First-principles data

Compound, Symmetry, System, Theory, Remark, Result, observed
NaZn2Al2, I4/mmm, -, DFT-PBEsol, -, density of states within about 0.2 eV of the Fermi level 0.337 states/eV per atom, -
tetragonal RaPbBr4, P4/mmm, -, r2SCAN+rVV10, -, volume 36.3 Å³ per atom, -
PaPt3Ge, P4/nmm, -, DFT-r2SCAN, -, volume 18.5 Å³ per atom, -
cubic Lu3HfN4, Pm-3m, -, DFT-r2SCAN, -, formation energy -2.04 eV per atom, -
cubic KLi2Rh, Fm-3m, -, r2SCANh, -, magnetic moment 0.00 μB per atom, -
cubic AuAgCd2, Fm-3m, -, DFT-PBEsol, -, lowest optical phonon at the zone centre (negative if imaginary) 84.95 cm⁻¹, -
tetragonal PbBiPo, P4/nmm, -, DFT-r2SCAN, -, formation energy -0.13 eV per atom, -
LiF, Fm-3m, at 3 GPa, HSE06@PBE, -, calculated band gap 11.74 eV, LiF (Fm-3m) at ambient pressure: band gap 14.2 eV (bulk)
orthorhombic Ba5O3I4, Imm2, -, DFT-r2SCAN, -, electronic permittivity by r2SCAN 3.73, -
MgZrPt, F-43m, "wavelength: 633, thickness: 10", "PBEsol, from the optical spectrum", -, plasma energy of the free electrons 3.53 eV, -
tetragonal Li6ZnO4, P4_2/nmc, -, r2SCAN+rVV10, -, density 2.94 g/cm³; energy above competing phases -9 meV/atom; cohesive energy 4.04 eV/atom, -
rhombohedral LaFeO3, -, transition: Néel, "r2SCAN+U fit to orders, Monte Carlo", -, Néel temperature by the fit to orders 644 K, "LaFeO3 (orthorhombic perovskite, Pnma): Néel temperature 740 K"
tetragonal Pd3Sb, I4/mmm, -, DFT-r2SCAN, -, density 11.17 g/cm³; states at Fermi level 0.26 per eV per atom, -
zincblende CdTe, F-43m, biaxially strained by +2% in the (001) plane, Stillinger-Weber (force field), -, lowest optical phonon at the zone centre (negative if imaginary) 165.8 cm⁻¹, -
rhombohedral SrCa2WO6, R3, -, "a learned potential, harmonic, on a structure that the potential relaxed and DFT didn't", -, "lowest optical phonon at Γ (negative if imaginary) by a learned potential 131 cm⁻¹; highest phonon at Γ without the LO shift by a learned potential 823 cm⁻¹; lowest phonon among the waves that double the cell (negative if imaginary) by a learned potential 58 cm⁻¹; most imaginary phonon (negative, or 0 if there is none) by a learned potential 0 cm⁻¹; top of the phonon spectrum by a learned potential 825 cm⁻¹; mean phonon frequency by a learned potential 335 cm⁻¹", -
CdI2-type PtSe2, -, "nanosheet, 1 layer thick", PBE+D3(BJ), -, cleavage energy 0.65 J/m², -
trigonal In2AlN3, P-3m1, uniaxial strain ∥ [0001]: -1.2%, GLLB-SC, -, hole mass (harmonic mean over directions) 0.791 m_e, -
Pb2Fe3O6Br, P-1, -, r2SCAN+U, -, density 6.02 g/cm³; energy above competing phases 91 meV/atom, -
cubic LiPbH3, Pm-3m, -, DFT-r2SCAN, -, formation energy 0.17 eV per atom, -
D022 TiAl3, -, +1.6% axial strain along [001] at fixed cross-section, EAM (force field), doubtful: it relaxed to a cell whose proportions differ from the given one's by over 8%, lowest optical phonon at the zone centre (negative if imaginary) 215.1 cm⁻¹, -
Ti2CS MAX phase, -, -, DFT-PBE, doubtful: it includes the strain energy of another functional's geometry, formation energy -1.33 eV per atom, -
tetragonal Li2NiAsH, P4/mmm, -, DFT-r2SCAN, -, volume 10.2 Å³ per atom, -
tetragonal Sc2Ni2Sn, P4/mbm, -, DFT-r2SCAN, -, volume 16.8 Å³ per atom, volume 17.00 Å³/atom (diffraction)
Li2HgSeI2, Cmc21, -, r2SCAN+rVV10, -, "lowest optical vibration at Γ 25 cm⁻¹; highest vibration at Γ, with the longitudinal shift 364 cm⁻¹; mean frequency of the polar vibrations 38 cm⁻¹", -